compound; symmetry; system; method; remark; result; experiment
CoPd4Ga5; P4/mmm; -; PBEsol+DMFT; -; Sommerfeld coefficient γ 16.31 mJ/(mol K²); -
GaCoSc₃; No. 69; -; DFT (r2SCAN); -; "energy above the ground-state hull 127 meV/atom; E_coh 4.27 eV/atom; electronic density of states at the Fermi level N(EF) 0.74 per eV per atom; band value of the electronic specific heat coefficient 8.75 mJ/(mol K²); mass density 4.65 g/cm^3"; -
wurtzite AlAs; No. 186; -; DFT (r2SCAN); -; "coefficient of linear expansion at room temperature averaged over the three principal axes 4.168 ×10⁻⁶ K⁻¹; average Grüneisen parameter at room temperature 0.600; CP(T = 300 K) 44.00 J/(mol K); entropy at 298.15 K 53.36 J/(mol K)"; AlAs (F-43m): linear thermal expansion coefficient = 5.2 10⁻⁶/K (300 K), Grüneisen parameter = 0.66 (high-temperature value, thermal expansion), heat capacity = 45.8 J/(mol K) (300 K), standard entropy = 60.25 J/(mol K) (298.15 K)
Si-B-Mg-O glass (cation ratio Si:B:Mg = 68:22:10); -; -; r²SCAN+rVV10; "a learned potential made the glass; the cells have voids"; "vibrational entropy at room temperature 1.72 k_B per atom; ZPE 107 meV/atom"; -
Ru₂CaB₂; No. 15; -; DFT (r2SCAN); -; "energy above the ground-state hull 10 meV/atom; E_coh 5.82 eV/atom; electronic density of states at the Fermi level N(EF) 0.41 per eV per atom; band value of the electronic specific heat coefficient 4.85 mJ/(mol K²); mass density 6.22 g/cm^3"; -
Pt₆Co₆WMoTi₂; No. 121; -; PBEsol+DMFT; -; Sommerfeld coefficient γ 112.58 mJ/(mol K²); -
TlKO₂; No. 166; -; DFT (r2SCAN); -; "heat capacity at 50 K and constant volume 22.4 J/(mol K); heat capacity at 100 K and constant volume 49.6 J/(mol K); heat capacity at 200 K and constant volume 78.0 J/(mol K); heat capacity at 298 K and constant volume 88.4 J/(mol K); heat capacity at 600 K and constant volume 96.8 J/(mol K); heat capacity at 1000 K and constant volume 98.8 J/(mol K)"; -
Cr₂W(001) slab; No. 139; d_slab = 13.2 Å; PBEsol+DMFT; -; Sommerfeld coefficient γ 22.878 mJ/(mol K²); -
ZnPd₆Sr₂Si; No. 12; -; DFT (r2SCAN); -; "energy above the ground-state hull 95 meV/atom; E_coh 4.05 eV/atom; electronic density of states at the Fermi level N(EF) 0.32 per eV per atom; band value of the electronic specific heat coefficient 7.6 mJ/(mol K²); mass density 7.43 g/cm^3"; -
Pt₄Ba₂Ge₃As; No. 115; -; DFT (r2SCAN); -; "energy above the ground-state hull 50 meV/atom; E_coh 4.95 eV/atom; electronic density of states at the Fermi level N(EF) 0.49 per eV per atom; band value of the electronic specific heat coefficient 11.5 mJ/(mol K²); mass density 10.66 g/cm^3; heat of formation with spin-orbit effects included -0.798 eV/atom"; -
NiCu₂F₅; No. 63; -; DFT (r2SCAN); -; "energy above the ground-state hull 122 meV/atom; E_coh 3.86 eV/atom; electronic density of states at the Fermi level N(EF) 0.33 per eV per atom; band value of the electronic specific heat coefficient 6.24 mJ/(mol K²); mass density 4.57 g/cm^3"; -
PdBaP₂; No. 63; -; PBEsol+DMFT; -; Sommerfeld coefficient γ 2.656 mJ/(mol K²); -
MoTiS₂Se₂; No. 156; -1.5% [112̄0] uniaxial strain; PBEsol+DMFT; -; Sommerfeld coefficient γ 2.028 mJ/(mol K²); -
Zn₂Pt₂Rh₂VNb; No. 21; -; PBEsol+DMFT; -; Sommerfeld coefficient γ 18.304 mJ/(mol K²); -
Co₆Zr₃P₅; No. 59; -; DFT (r2SCAN); -; "energy above the ground-state hull 41 meV/atom; E_coh 5.40 eV/atom; electronic density of states at the Fermi level N(EF) 0.47 per eV per atom; band value of the electronic specific heat coefficient 15.5 mJ/(mol K²); mass density 7.19 g/cm^3"; -
CoSi; P63/mmc; -; PBEsol+DMFT; -; Sommerfeld coefficient γ 2.764 mJ/(mol K²); CoSi (P213): Sommerfeld coefficient = 1 mJ/(mol K²) (at a low temperature, from the heat capacity, on a single crystal)